Simulation summary

Calculations on Cr2CsF6Rb (P4/m) with r2SCAN yield a cell volume per atom of 16.0 Å^3/atom.
Calculations on marcasite-type OsP2 (Pnnm) with r2SCAN yield a cell volume per atom of 14.8 Å^3/atom. When OsP2 (Pnnm) is measured, the volume is 14.64 Å³/atom (diffraction).
With PBE, we obtain for AlZr (P4/mmm) a cell volume per atom of 19.3 Å^3/atom.
Calculations on Be3Eu4Si5 (P-6m2) with r2SCAN yield a cell volume per atom of 19.9 Å^3/atom.